DFT results

NiIr$_{2}$Sc$_{3}$ (P4/mmm, no. 123) was studied in r2SCAN, where its lattice parameter a equals 3.178 Å, its c lattice constant equals 9.723 Å, its calculated density equals 9.776 g/cc, its average nearest-neighbor distance ⟨d$_{NN}$⟩ equals 2.763 Å and its separation of the closest pair of atoms equals 2.748 Å. A sodium atom occupying a scandium lattice site in rock-salt ScS (Fm$\bar{3}$m, no. 225) (1 out of 16) was studied in r2SCAN, where its lattice parameter a equals 5.226 Å, its average of the 6 shortest interatomic distances from the doping site equals 2.654 Å and its relative variation of the volume per atom equals 0.963 %. Within r2SCAN, TiZr$_{2}$Mg (P4/mmm, no. 123) is found to have a lattice parameter a of 3.039 Å, a c lattice constant of 9.371 Å, a calculated density of 4.886 g/cc and an average nearest-neighbor distance ⟨d$_{NN}$⟩ of 3.013 Å. A sulfur atom occupying a selenium lattice site (4-fold site) in GaCo$_{4}$Se$_{8}$ (I$\bar{4}$m2, no. 119) (1 out of 16) was studied in r2SCAN, where its lattice parameter a equals 7.071 Å, its c lattice constant equals 10.02 Å, its average of the 4 shortest interatomic distances from the doping site equals 2.334 Å and its relative variation of the volume per atom equals -1.339 %. PdZr$_{2}$Si$_{2}$ (Immm, no. 71) was studied in r2SCAN, where its lattice parameter a equals 3.810 Å, its cell length b equals 5.407 Å, its c lattice constant equals 8.248 Å, its calculated density equals 6.743 g/cc, its average nearest-neighbor distance ⟨d$_{NN}$⟩ equals 2.557 Å and its shortest Pd nearest-neighbour distance equals 2.436 Å. EuKSiS$_{4}$ (P2$_{1}$, no. 4) was studied in HSEsol, where its lattice parameter a equals 6.449 Å, its cell length b equals 6.590 Å, its c lattice constant equals 8.543 Å and its beta equals 107.19 degrees. Within revPBE+D3, OsAl2 (I4/mmm) is found to have a lattice parameter a of 3.136 Å and a c lattice constant of 8.229 Å. Experiment gives OsAl2 (I4/mmm) a = 3.162, c = 8.302 Å. Within r2SCAN, a bismuth atom occupying an antimony lattice site in PtZr$_{6}$Sb$_{2}$ (P31m, no. 157) (1 out of 12) is found to have a lattice parameter a of 7.857 Å, a c lattice constant of 3.714 Å, an average of the 9 shortest interatomic distances from the doping site of 3.050 Å and a relative variation of the volume per atom of 0.277 %. Ag$_{5}$CsTe$_{3}$ (P4$_{2}$/mnm, no. 136) was studied in BEEF-vdW, where its lattice parameter a equals 15.083 Å and its c lattice constant equals 4.715 Å. In experiments on it, a = 14.67, c = 4.6 Å. Within r2SCAN, NiSeTe (P2$_{1}$3, no. 198) is found to have a lattice parameter a of 6.165 Å and a calculated density of 7.521 g/cc. In the lab, NiSeTe (kitkaite, P-3m1) shows a density of 7.19 g/cm³ (calculated from cell). Within HSE06+D3, C$_{3}$H$_{3}$BrN$_{2}$O$_{3}$ (P2$_{1}$/m, no. 11) is found to have a lattice parameter a of 6.840 Å, a cell length b of 6.386 Å, a c lattice constant of 7.034 Å, a calculated density of 2.201 g/cc, an average nearest-neighbor distance ⟨d$_{NN}$⟩ of 1.270 Å and an angle between the a and c axes of the conventional cell of 106.7 degrees. Within r2SCAN+D3(BJ), C$_{10}$H$_{6}$B$_{2}$F$_{4}$N$_{4}$ (C2/m, no. 12) (at 2 GPa) is found to have a lattice parameter a of 10.63 Å, a cell length b of 9.147 Å, a c lattice constant of 5.144 Å, a calculated density of 1.915 g/cc, an average nearest-neighbor distance ⟨d$_{NN}$⟩ of 1.218 Å and a shortest H nearest-neighbour distance of 1.062 Å. In the lab, C10H6B2F4N4 (C2/m) shows a = 10.974, b = 9.604, c = 5.526 Å (295 K, X-ray diffraction, on the paper's own axes).